tetragonal GaSbSe4 (space group P-42c), on the lattice of GaPSe4 by r2SCAN+D3(BJ) -> lowest Γ-point phonon frequency excluding acoustic modes (imaginary reported as negative) 44.95 cm⁻¹
Ba4As2BrI (space group R-3m) by DFT-PBEsol -> heat of formation -1.62 eV atom⁻¹
rhombohedral BGa3P4 (space group R3m), at 20 GPa by DFT-HSE06 -> calculated VBM–CBM gap 1.12 eV
orthorhombic Cr2IrNi (space group Pmm2) by DFT-r2SCAN -> magnetic moment per atom 0.00 μB per atom
cubic Ag3PS4 (space group P-43n) by DFT-HSE06 -> calculated Eg^dir 1.87 eV, calculated band gap with SOC 1.86 eV; vs experiment: Ag3PS4 (Pmn21): band gap 2.43 eV (powder, diffuse reflectance)
tetragonal B8Cu16Ga6S32ZnZr (space group P-4) by r2SCANh -> cell volume per atom 16.4 Å3/atom
tetragonal AgAsIn2Se2 (space group I-4m2) by GAM -> lowest Γ-point phonon frequency excluding acoustic modes (imaginary reported as negative) 39.10 cm⁻¹
hexagonal Pt2ScSn (space group P6_3/mmc) by DFT-r2SCAN -> elastic constant C11 257 GPa, elastic constant C12 141 GPa, elastic constant C13 106 GPa, elastic constant C33 219 GPa, elastic constant C44 41.4 GPa